Computed values

* palladium in Fm-3m: OFR2 magnetic moment per atom 0.27 μB/atom
* CoFeVGe in P4mm: BLYP+SOC magnetic moment per atom 0.50 μB/atom; vs expt.: CoFeVGe (alloy, Im-3m): saturation moment per atom = 0.4481 μB (100 K, magnetization isotherm to 3 T)
* ZnMgCa4 in F-43m: DFT-r2SCAN magnetic moment per atom 0.01 μB/atom
* Ca8PtGe15O40 in Cm: r2SCANh magnetic moment per atom 0.00 μB/atom
* Ni3Ga2Sb4 in P-3m1: r2SCAN+rVV10 magnetic moment per atom 0.00 μB/atom
* Al4CoIr5 in P4/mmm, (110) face, 8.4 Å film: DFT-HSE06 magnetic moment per atom 0.33 μB/atom
* MnHgTlCl5 in C2/c: r2SCAN+U+rVV10 magnetic moment per atom 0.00 μB/atom
* Ni8Fe3Mn in Fmmm: EV93 magnetic moment per atom 1.38 μB/atom
* ZrW7 in P4/mmm: DFT-r2SCAN magnetic moment per atom 0.00 μB/atom
* PtCu2Y2Ba3O10 in C2/m: DFT-r2SCAN magnetic moment per atom 0.00 μB/atom
* ZrSr6Se8 in Fm-3m: r2SCAN+rVV10 magnetic moment per atom 0.00 μB/atom
* MnScGe in P4/nmm, (100) face, 9.5 Å film: DFT-PBEsol magnetic moment per atom 0.69 μB/atom
* PrCO in C2/m: DFT-HSE06 (remark: 4f moments left out) magnetic moment per atom 0.00 μB/atom
* Pb4Ti5 in I4/mmm, on the lattice of Ti5In4: DFT-r2SCAN magnetic moment per atom 0.10 μB/atom
* PdCuAg2Cl6 in P1: r2SCAN+U+rVV10 magnetic moment per atom 0.00 μB/atom
* CrAlPtSe4 in P3m1: r2SCAN+rVV10 (remark: the magnetic order is undecided) magnetic moment per atom 0.43 μB/atom
* CoFeTiHf in F-43m: DFT-r2SCAN magnetic moment per atom 0.27 μB/atom
* MnFe4SiB2 in I4/mcm: DFT-r2SCAN magnetic moment per atom 1.38 μB/atom; vs expt.: MnFe4SiB2 (alloy, tetragonal Cr5B3 type, I4/mcm): saturation moment per atom = 1.065 μB (5 K, SQUID magnetometry)
* NiV12Si3 in Pmmm: DFT-r2SCAN magnetic moment per atom 0.00 μB/atom
* Ce2KSe3 in P6_3/mmc: r2SCAN+rVV10 magnetic moment per atom 0.00 μB/atom
* GaPdRhNi in F-43m: DFT-r2SCAN magnetic moment per atom 0.27 μB/atom
* CaF2-type cobalt disilicide: DFT-r2SCAN magnetic moment per atom 0.00 μB/atom
* Mg6CuCaO8 in P4/mmm: r2SCAN+U magnetic moment per atom 0.00 μB/atom
* GaMnCuS3 in P1, spins up-up-down-down: TPSSh magnetic moment per atom 0.00 μB/atom